Formula & Space group & System & Method & Remark & Result & lab value \\
\hline
C6H6N2OS2 & P21 & - & r2SCAN+rVV10 & - & average volume per atom 11.1 Å³/atom & volume 11.79 Å³/atom (203 K, diffraction) \\
beta-calcium orthosilicate & - & Ca self-interstitial & r2SCAN with HSE06 band edges & - & 0–0 transition energy for hole capture starting from charge state 0 5.22 eV; lattice relaxation energy for hole capture by the 0 charge state 2.73 eV; average phonon energy for hole capture in charge state 0 45 meV; lower bound on the Huang–Rhys factor S for hole capture in charge state 0 60.8; classical hole capture barrier (q = 0) 0.57 eV; PL peak position for radiative hole capture by the 0 charge state 2.49 eV & - \\
AsIr$_2$La$_6$Se$_3$ & C2/m & - & r2SCAN+rVV10 & - & average volume per atom 28.1 Å³/atom & - \\
AsPoBr & P3m1 & - & hybrid DFT (HSE06) & - & calculated smallest valence-to-conduction band separation at the same k-point 0.50 eV; calculated energy gap including spin-orbit interaction 0.11 eV; calculated direct band gap with SOC 0.13 eV & - \\
In$_5$LaRh(101) surface & P4/mmm & top layer In, then In and RhIn and, on the other side, top layer La, then In & DFT (r2SCAN) & - & averaged surface energy E$_{surf}$ 1.01 J/m^2; average of the principal surface stresses (mean of both faces, tension positive) 1.3 N/m & - \\
CuK$_2$NbS$_4$ & Fddd & - & hybrid DFT (HSE06) & - & calculated smallest valence-to-conduction band separation at the same k-point 3.20 eV; calculated energy gap including spin-orbit interaction 2.98 eV & - \\
Ag$_3$NbSe$_4$ & P-43m & - & r2SCAN and r2SCAN+rVV10 & signs depend on the cell's orientation & EO coefficient r41 0.39 pm/V & - \\
CLu$_2$Os$_2$Si$_2$ & C2/m & - & DFT (r2SCAN) & - & Lu 5d PDOS at E$_F$ (states/eV/Lu atom) 0.34; Lu 4f PDOS at E$_F$ (states/eV/Lu atom) 0.002; Os 5d PDOS at E$_F$ (states/eV/Os atom) 0.32; Si 3p PDOS at E$_F$ (states/eV/Si atom) 0.16; C 2p PDOS at E$_F$ (states/eV/C atom) 0.066 & - \\
SnYbZn & P6$_3$mc & hole transport & r2SCAN with spin–orbit coupling & The undoped crystal's own electrons and holes change the coefficient by 10 μV/K or more up to 10²¹ per cm³ at 300 K, up to 10²¹ at 600 K and up to 10²¹ at 900 K, and the second set's often at heavier doping and lower temperature too. Those values, of which some even have their sign reversed, hang on the overlap, and on giving electrons and holes the same relaxation time. r2SCAN can close a real gap & Seebeck coefficient at 900 K and a carrier concentration of 1e+18 cm⁻³ -67 μV/K; Seebeck coefficient at 900 K and a carrier concentration of 1e+19 cm⁻³ -67 μV/K; Seebeck coefficient at 900 K and a carrier concentration of 1e+20 cm⁻³ -68 μV/K; Seebeck coefficient at 900 K and a carrier concentration of 1e+21 cm⁻³ -72 μV/K & - \\
BaF$_6$Ge$_2$ & C2/c & hole transport & r2SCAN with spin–orbit coupling & - & Seebeck coefficient at 900 K and a carrier concentration of 1e+18 cm⁻³ 752 μV/K; Seebeck coefficient at 900 K and a carrier concentration of 1e+19 cm⁻³ 554 μV/K; Seebeck coefficient at 900 K and a carrier concentration of 1e+20 cm⁻³ 356 μV/K; Seebeck coefficient at 900 K and a carrier concentration of 1e+21 cm⁻³ 164 μV/K & - \\
ordered SnTe$_{0.5}$Se$_{0.5}$ & R3m & - & r2SCAN+rVV10 & - & ΔE$_f$ -0.29 eV/atom & - \\
La$_2$LiRbS$_4$ & Cmcm & - & r2SCAN+rVV10 & - & distance between the nearest lithium and sulfur atoms 2.41 Å; distance between the nearest lanthanum and sulfur atoms 2.84 Å; distance between the nearest rubidium and sulfur atoms 3.37 Å & - \\
Al$_7$Au$_2$La$_3$ & R-3m & - & DFT (r2SCAN) & - & ⟨V$_{Bader}$⟩(La) 23.1 Å^3; ⟨V$_{Bader}$⟩(Au) 28.8 Å^3; ⟨V$_{Bader}$⟩(Al) 17.9 Å^3 & - \\
Cu$_6$NiZn$_5$ & Immm & - & DFT (r2SCAN) & - & ε$_2$^inter(3 eV) 9.6; ε$_2$^inter(5 eV) 6.0 & - \\
InMg$_2$ & Pnma & - & DFT (r2SCAN) & - & abs. cross section per particle volume (small sphere in water, 400–700 nm) 6.0 μm²/μm³; abs. cross section per particle volume (small sphere in water, 700–1350 nm) 1.6 μm²/μm³ & - \\
NNaO & P2$_1$/c & substitutional F impurity at the O site, on the 4e position, fractional coordinates 0.03, 0.15, 0.86 & r2SCAN with HSE06 band edges & - & 0–0 transition energy for hole capture starting from charge state -1 2.50 eV; lattice relaxation energy for hole capture by the -1 charge state 1.45 eV; classical hole capture barrier (q = -1) 0.19 eV & - \\